Simulation summary

## ZnSnSbP in Cc, pair: P Sb
a learned potential, in random cells that it relaxed and DFT didn't results
ordering energy ΔE_ord from a machine-learned interatomic potential, in cells optimised with that potential and not with DFT: 17 meV per atom

## Au1 Pd4 Pt4 in I4/mmm, #139
r²SCAN + spin-orbit coupling results
spin magnetisation: 0.23 T

## PtSeO4 in I-4
MACE-MPA-0 (machine-learned potential) results
volume: 15 A^3/atom

## Ba1 La1 Ni1 Se3 in Cmcm, #63
r²SCAN+rVV10 results
energy above the convex hull: 73 meV per atom
atomisation energy per atom: 5.02 eV/atom
volumetric mass density: 5.81 g/cm³

## TlClO4 in Pnma, electrons
r²SCAN + spin-orbit coupling results
Seebeck coefficient α for a doping density of 1e+18/cm³ at 300 K: -549 uV/K
Seebeck coefficient α for a doping density of 1e+19/cm³ at 300 K: -353 uV/K
Seebeck coefficient α for a doping density of 1e+20/cm³ at 300 K: -175 uV/K
Seebeck coefficient α for a doping density of 1e+21/cm³ at 300 K: -67 uV/K

## PuPt2 in Fd-3m
DFT-PBEsol results
elastic stiffness constant C44: 98.64 GPa
maximum local spin moment: 4.958 Bohr magnetons
Poisson's ratio (Voigt–Reuss–Hill average): 0.298
speed of sound (longitudinal, polycrystalline): 3.974 km s⁻¹
transverse sound velocity v_t of the polycrystalline aggregate: 2.130 km s⁻¹
elastic Debye temperature θ_D: 268.8 K

## Ca3 P4 Si2 in P2_1/c, #14
DFT (r2SCAN) results
Frohlich coupling strength for holes: 0.822
binding energy of the hole polaron: 32 meV
hole effective mass including the polaron correction: 0.88 m_e
mean LO phonon frequency ω_LO: 39 meV

## Ag2 Mg1 Ti1 in Fm-3m, #225
DFT (r2SCAN) results
total magnetic moment per atom: 0.0 μB/atom

## MgCoNi2B in P4/mmm
hybrid DFT (HSE06) results
computed electronic band gap: 0.0 eV

## Nb1 O8 Te2 Y1 in Cmce, #64
DFT (r2SCAN) results
band gap pressure coefficient: 26.6 meV/GPa
computed band-gap deformation potential dE_g/d ln V: -1.80 eV
computed direct band gap deformation potential ∂E_g,dir/∂ln V: -2.52 eV
K: 67.5 GPa

## Cr1 S4 Ti1 V1 in Cm, #8
DFT (r2SCAN) results
maximum integrated spin magnetization within an atomic sphere: 2.61 Bohr magnetons

## LiAgZrF6 in P-31c
DFT (r2SCAN) results
shortest Zr–F distance: 2.02 Å
shortest Li–F distance: 2.03 Å
shortest Ag–F distance: 2.47 Å

## Ag1 Co4 Sn1 in F-43m, #216
MACE-MPA-0 (machine-learned potential) results
bulk modulus B_0: 144 GPa

## O5 Y4 in Pbca, #61
DFT (r2SCAN) results
volume: 17 A^3/atom

## Co1 Mn2 O6 Ta1 in P1, #1
hybrid DFT (HSE06) results
maximum local spin moment: 4.186 Bohr magnetons

## Cmc21 Ge2ON2(110) on Pcca BiGaO3(001)
r²SCAN+rVV10 with HSE06 band edges results
VBO (Ge2ON2 relative to BiGaO3): -0.19 eV
CBO (Ge2ON2 relative to BiGaO3): 1.32 eV

## Ag2Cr2SnS6 in C2/m
DFT (r2SCAN) results
formation energy per atom: -0.7 eV/atom

## AgMnPdO4 in Imma
r²SCAN+U results
computed smallest direct gap: 0.85 eV

## Zr2V2C3Si in Imm2
PET-MAD-S 1.6 (machine-learned potential) results
remark: without LO-TO splitting
ω_max(Γ): 676 1/cm

## C9H15GdO12 in Cc
r²SCAN+rVV10 results
elastic constant C44: 23.2 GPa
elastic constant C55: 24.6 GPa
elastic constant C66: 22.2 GPa
elastic constant C15: 17.8 GPa
elastic constant C25: 3.9 GPa
elastic constant C35: 24.0 GPa

## As1 Ge1 P1 Si1 in P3m1, #156
r²SCAN and r²SCAN+rVV10 results
ε_inf: 9.88
ε_ionic: 0.66
RI: 3.14
birefringence: 0.545
R (below E_g): 0.268
electronic contribution to the polarizability: 16.0 Å³ per formula unit

## h-BN, H_i-H_i complex
hybrid DFT (HSE06) results
remark: H_i–H_i(+2) is lower with its parts further apart
complex binding energy for H_i^• + H_i^• -> (H_i-H_i)^•• (positive if bound): -1.04 eV

## olivine-type LiScSiO4, (100) facet, terminated by Sc over 2 O
DFT (r2SCAN) results
surface energy per unit area: 2.0 J/m²

## Cu1 Mg1 Pt1 Ti1 in F-43m, #216
EAM (force field) results
lowest zone-centre optic mode frequency (negative when imaginary): 130.1 1/cm

## Ir1 Mn1 V2 in F-43m, #216
DFT (r2SCAN) results
average atomic basin volume of vanadium from Bader analysis: 10.6 Å^3
average atomic basin volume of manganese from Bader analysis: 11.2 Å^3
average atomic basin volume of iridium from Bader analysis: 22.2 Å^3

## Cl1 F6 U2 in C2/m, #12
r²SCAN+U results
saturation magnetisation μ_0M_s: 0.40 T

## Tl2PuF6 in P42/mnm
DFT (r2SCAN) results
valence band effective density of states N_v at 300 K: 2e+21 cm⁻³
splitting between the top valence band and the next same-spin band: 0.00 eV
energy separation between the spin-up and spin-down valence-band maxima: 1.00 eV

## Ag2 Ga1 Te3 in Cc, #9
Boltzmann equation in r²SCAN+rVV10 results
remark: without scattering by electrons; metallic, and in good metals electrons carry most of the heat; the lattice part leaves out scattering by electrons, so may be too high
κ_L,max/κ_L,min (r2SCAN+vdW, 300 K): 1.14
lowest directional κ_L at 300 K (r2SCAN+vdW): 1.48 W/mK
r2SCAN BTE lattice thermal conductivity at 300 K, averaged over x, y and z: 1.57 W/mK

## Br1 Cs1 O3 in R3m, #160
DFT (r2SCAN) results
remark: signs depend on the cell's orientation
piezoelectric charge coefficient d15: -22.8 pC/N
piezoelectric charge coefficient d22: 5.6 pC/N
piezoelectric charge coefficient d31: -0.3 pC/N
piezoelectric charge coefficient d33: -10.1 pC/N

## Nb1 Si4 Ti4 V1 in P4/m, #83
DFT-PBEsol results
formation energy per atom: -0.8 eV/atom

## P-3m1 La2O2S(0001) on P-3m1 Ge2As2Te5(0001), fit 2
r²SCAN+rVV10 with HSE06 band edges results
VBO (La2O2S relative to Ge2As2Te5): -1.02 eV
CBO (La2O2S relative to Ge2As2Te5): 2.61 eV

## double perovskite Sr2CoTeO6
r²SCAN+U results
Néel temperature T_N: 16 K
T_ord (mean field): 32 K
T_CW: -73 K
spin wave (SW) bandwidth W_SW: 9.5 meV
maximum magnon velocity v_max: 1.4 km s⁻¹
minimum spin-wave velocity: 0.64 km s⁻¹
measured: Néel temperature 15 K (on a powder)